PBEsol run on Si3C [Imm2], (001) plane strained biaxially by -3% finished: average volume per atom = 14.1 Å³ per atom
r²SCAN run on V2Pd8Ga [C2/m] finished: average volume per atom = 14.7 Å³ per atom
r²SCAN+rVV10 run on dolomite-type MgCd(CO3)2 [R-3] finished: average volume per atom = 10.1 Å³ per atom; vs measured: volume 10.30 Å³/atom (diffraction)
r²SCAN+rVV10 run on KZnNpSe3 [Cmcm] finished: average volume per atom = 28.0 Å³ per atom
PBEsol run on InAlWO6 [P-31c], (0001) plane strained biaxially by +2% finished: average volume per atom = 11.2 Å³ per atom
HISS run on V5Cu [Cmmm] finished: average volume per atom = 12.8 Å³ per atom
mBEEF run on Co4AgPd [P4/mmm] finished: average volume per atom = 12.8 Å³ per atom
AM05 run on Nb4CN [P-3m1] finished: average volume per atom = 13.6 Å³ per atom